calcium acetylide (CaC<sub>2</sub>) (I4/mmm), biaxially strained by +0.8% in the (100) plane by PBEsol -> lowest optical phonon at the zone centre (negative if imaginary) 232.2 cm⁻¹
Al<sub>2</sub>InP<sub>2</sub>As (I-4m2) by PET-OMat-S (machine-learned potential) -> lowest optical phonon at the zone centre (negative if imaginary) 79.02 cm⁻¹, mean lattice thermal conductivity at 300 K 27.14 W/(m K), lattice thermal conductivity across the c axis at 300 K 31.67 W/(m K), mean lattice thermal conductivity at 300 K with a single isotope of each element 27.22 W/(m K)
Nb<sub>2</sub>TaTiC<sub>4</sub> (I-4m2) by PET-OMAD-S (machine-learned potential) -> lowest optical phonon at the zone centre (negative if imaginary) 141.4 cm⁻¹
PbFCl-type lanthanum fluoride sulfide by PBEsol -> lowest optical phonon at the zone centre (negative if imaginary) 89.92 cm⁻¹, mean lattice thermal conductivity at 300 K 4.771 W/(m K), lattice thermal conductivity across the c axis at 300 K 4.864 W/(m K), lattice thermal conductivity along the c axis at 300 K 4.586 W/(m K), mean lattice thermal conductivity at 300 K with a single isotope of each element 4.776 W/(m K)
L10 CuAu, biaxially strained by +1% in the (001) plane by EAM (force field) -> lowest optical phonon at the zone centre (negative if imaginary) 144.6 cm⁻¹
Al<sub>3</sub>NP<sub>2</sub> (P3m1), +3% biaxial strain parallel to (0001), zero out-of-plane strain by SevenNet-l3i5+D3(BJ) (machine-learned potential) -> lowest optical phonon at the zone centre (negative if imaginary) 90.20 cm⁻¹
Zn<sub>3</sub>S<sub>2</sub>Se (P3m1), +2.4% biaxial strain parallel to (11-20), zero out-of-plane strain by PBE -> lowest optical phonon at the zone centre (negative if imaginary) 57.60 cm⁻¹
VHf<sub>3</sub>N<sub>4</sub> (Pm-3m) by PET-OMat-S (machine-learned potential) (remark: not the ground state) -> lowest optical phonon at the zone centre (negative if imaginary) 113.6 cm⁻¹
K2CdCl4 (I4/mmm) by PBEsol -> lowest optical phonon at the zone centre (negative if imaginary) -28.60 cm⁻¹, mean electronic relative permittivity 2.825, long-wavelength refractive index (mean over directions) 1.681, birefringence (extraordinary less ordinary index) -0.034
AlAgTi<sub>2</sub> (I4/mmm) by PBEsol -> lowest optical phonon at the zone centre (negative if imaginary) 159.2 cm⁻¹
Al<sub>2</sub>InNAs<sub>2</sub> (I-4m2) by PBE -> lowest optical phonon at the zone centre (negative if imaginary) 55.45 cm⁻¹
AlB<sub>2</sub>P<sub>2</sub>As (I-4m2) by PBEsol -> lowest optical phonon at the zone centre (negative if imaginary) 143.0 cm⁻¹, mean lattice thermal conductivity at 300 K 113.4 W/(m K), lattice thermal conductivity across the c axis at 300 K 136.7 W/(m K), mean lattice thermal conductivity at 300 K with a single isotope of each element 115.6 W/(m K)
AlGa<sub>2</sub>P<sub>2</sub>N (I-4m2) by LDA -> lowest optical phonon at the zone centre (negative if imaginary) 107.6 cm⁻¹
magnesium germanium nitride (MgGeN<sub>2</sub>) (R-3m) by PET-OMAD-S (machine-learned potential) -> lowest optical phonon at the zone centre (negative if imaginary) 212.2 cm⁻¹
magnesium metasilicate (MgSiO<sub>3</sub>) (C2/m) by rigid-ion Morse (force field) -> lowest optical phonon at the zone centre (negative if imaginary) -166.8 cm⁻¹
wurtzite CdTe (P63mc) by PBEsol -> lowest optical phonon at the zone centre (negative if imaginary) 26.95 cm⁻¹, mean lattice thermal conductivity at 300 K 5.045 W/(m K), lattice thermal conductivity across the c axis at 300 K 4.812 W/(m K), lattice thermal conductivity along the c axis at 300 K 5.511 W/(m K), mean lattice thermal conductivity at 300 K with a single isotope of each element 5.135 W/(m K) [experiment: CdTe (F-43m): thermal conductivity = 7.5 W/(m K) (300 K), thermal conductivity = 8 W/(m K) (295 K), thermal conductivity = 0.06 W/(cm K) (300 K)]
Mo3Ag (Cmmm) by r2SCAN -> lowest optical phonon at the zone centre (negative if imaginary) 31.27 cm⁻¹
ZnSr<sub>2</sub>N<sub>2</sub> (I4/mmm), biaxially strained by +2.25% in the (001) plane by PBEsol -> lowest optical phonon at the zone centre (negative if imaginary) 109.5 cm⁻¹, mean lattice thermal conductivity at 300 K 4.341 W/(m K), lattice thermal conductivity across the c axis at 300 K 3.701 W/(m K), lattice thermal conductivity along the c axis at 300 K 5.623 W/(m K), mean lattice thermal conductivity at 300 K with a single isotope of each element 4.407 W/(m K)
alpha′-InAg<sub>3</sub>, -1.5% biaxial strain parallel to (001), zero out-of-plane strain by MACE-MPA-0 (machine-learned potential) -> lowest optical phonon at the zone centre (negative if imaginary) 88.17 cm⁻¹
merenskyite (palladium ditelluride), biaxially strained by +1.6% in the (0001) plane by SevenNet-0 (machine-learned potential) -> lowest optical phonon at the zone centre (negative if imaginary) 55.34 cm⁻¹
hexagonal niobium diboride, biaxially strained by -1% in the (11-20) plane by r2SCAN -> lowest optical phonon at the zone centre (negative if imaginary) 426.6 cm⁻¹, electron-phonon coupling constant λ 0.768, electrons' mean free path at 300 K 7.378 nm [experiment: unstrained NbB2 (P6/mmm): electron–phonon coupling constant = 0.36 (polycrystal, by McMillan's formula, McMillan formula from calorimetric Tc and Debye temperature)]
MoAlC<sub>2</sub> (P-6m2) by PET-OMat-S (machine-learned potential) -> lowest optical phonon at the zone centre (negative if imaginary) 206.2 cm⁻¹
Al<sub>2</sub>RuNb (I-4m2) by PBEsol -> lowest optical phonon at the zone centre (negative if imaginary) 139.2 cm⁻¹
zinc metagermanate (ZnGeO<sub>3</sub>) (R-3c) by PBEsol -> lowest optical phonon at the zone centre (negative if imaginary) -124.4 cm⁻¹